Calculations on CSi<sub>2</sub> (I-4m2) with DFT (PBEsol) yield a volume of 12.8 Å³ per atom.
With r2SCAN meta-GGA, we obtain for SnTaTi<sub>6</sub> (Amm2) a volume of 17.8 Å³ per atom.
With AM05, we obtain for BiBrCdS<sub>2</sub> (C2/m) a volume of 24.8 Å³ per atom. Experimentally, it has a volume of 24.94 Å³/atom (293 K, diffraction).
With r2SCAN meta-GGA, we obtain for Er<sub>2</sub>O<sub>11</sub>Te<sub>4</sub> (C2/c) a volume of 14.3 Å³ per atom. As measured, it has a volume of 14.23 Å³/atom (diffraction).
With r²SCAN+U, we obtain for F<sub>6</sub>NiTcTl (Imma) a volume of 15.5 Å³ per atom.
Calculations on S<sub>4</sub>Sc<sub>2</sub>YZr (P2/m) with r2SCAN meta-GGA yield a volume of 18.5 Å³ per atom.
Calculations on Ti<sub>4</sub>V<sub>5</sub> (I4/mmm) with DFT (PBEsol) yield a volume of 14.4 Å³ per atom.
Calculations on GaInS<sub>3</sub> (Cmc2<sub>1</sub>) with BEEF-vdW yield a volume of 24.2 Å³ per atom.
Calculations on Sc2GeTe (P63/mmc) with revTPSS yield a volume of 22.6 Å³ per atom.
With optB88-vdW, we obtain for CsCuS6 (P-1) a volume of 25.4 Å³ per atom. Experiment gives it a volume of 25.24 Å³/atom (diffraction).
Calculations on AuCrTe<sub>4</sub> (P2/m) with HSE06 hybrid DFT (remark: not the ground state) yield a volume of 28.6 Å³ per atom.
Calculations on ZrSn2S2Se4 (P3m1) (+1.2% uniaxial strain along [0001]) with DFT-LDA yield a volume of 23.5 Å³ per atom.
With HSE06 hybrid DFT, we obtain for CdK<sub>2</sub>Se<sub>4</sub>Si (I-42m) a volume of 32.4 Å³ per atom.
With mBEEF, we obtain for Al<sub>3</sub>MnNiPtZr<sub>3</sub> (P-6) a volume of 16.2 Å³ per atom.
Calculations on Cs<sub>4</sub>HoPm<sub>3</sub>S<sub>8</sub> (R-3m) with r²SCAN+rVV10 yield a volume of 29.8 Å³ per atom.
With r²SCAN+D4, we obtain for alpha-Cl<sub>6</sub>W a volume of 26.0 Å³ per atom. When Cl6W (R-3) is measured, the volume is 25.50 Å³/atom (diffraction).